Calculated properties

[PBEsol] B2 CaHg: density of states within about 0.2 eV of the Fermi level = 0.588 states/eV per atom, mean Fermi velocity = 7.589 10⁵ m/s, shear modulus (Hill average) = 23.79 GPa, Young's modulus (Hill average) = 60.19 GPa, elastic constant C11 = 63.83 GPa, elastic constant C12 = 32.10 GPa
[r2SCAN] antifluorite Ir₂P: formation energy = -0.47 eV per atom
[r2SCAN+U] Ca₃MnO₅Sr (space group No. 11): density = 4.11 g/cm³, energy above competing phases = 46 meV/atom
[PBE+D3(BJ)] Na2O (space group Fm-3m), at 15 GPa: electron effective mass = 0.37 electron masses
[r2SCAN+rVV10] Cl₆FeHf (space group No. 148): magnetic moment = 0.50 μB per atom
[r2SCAN] CuGeLi (space group No. 194): magnetic moment = 0.00 μB per atom
[MACE-MPA-0+D3(BJ) (machine-learned potential)] CdI2-type HfSe₂, 2D sheet, 2 ML: cleavage energy = 0.48 J/m²
[GW (G0W0 from PBEsol)] KLiTe (space group No. 129): calculated band gap = 3.79 eV
[PBE+D3(BJ)] 2H-NbS₂ (space group No. 194), 2D sheet, layer number N = 1: cleavage energy = 0.52 J/m²
[r2SCAN] Hf5Tc2Ni3Sb5 (space group C2): spin polarisation of the current, negative for the minority spin = 0.0 %, lowest plasma frequency of any direction = 1.25 eV, highest plasma frequency of any direction = 1.39 eV, resistivity times mean free path = 42.7 10⁻¹⁶ Ω m², resistivity times mean free path, along the best axis = 40.9 10⁻¹⁶ Ω m², resistivity times mean free path, along the worst axis = 46.6 10⁻¹⁶ Ω m²
[PBEsol] CdI2-type PdTe₂, (10-10) facet, slab thickness = 14.0 Å: mean distance to the nearest neighbour = 2.648 Å, distance between the film's outermost nuclei = 12.61 Å, shortest distance between two atoms = 2.639 Å
[a Pourbaix diagram (r2SCAN, with tabulated energies of ions and oxides)] Hg₃Se₂Te₂Tl₂ (space group No. 15): largest share of its atoms other than O and H that dissolve or leave as gas at pH 7 from −0.7 to 0.7 V = 67 %, volume of the solids with oxygen that it turns into where it is least stable at pH 7 from −0.7 to 0.7 V, over its own = 0.0, largest driving force to decompose in water at pH 7 from −0.7 to 0.7 V = 0.41 eV per atom
[r2SCAN] Bi₂MnO₆ (space group No. 149), Va_O× defect, under oxygen-rich conditions: formation energy = 1.64 eV
[PBE] B₂DyPt₃ (space group No. 191): density = 14.96 g/cm³, energy above competing phases = 216 meV/atom, states at Fermi level = 0.55 per eV per atom
[HSE06] PdSSe (space group No. 29): calculated least direct gap = 1.47 eV; vs observed: PdSSe (alloy, Pbca): band gap 0.65 eV
[PBE+rVV10L] BCa₃N₃ (space group No. 123): volume = 14.6 Å³ per atom; vs observed: volume 14.78 Å³/atom (diffraction)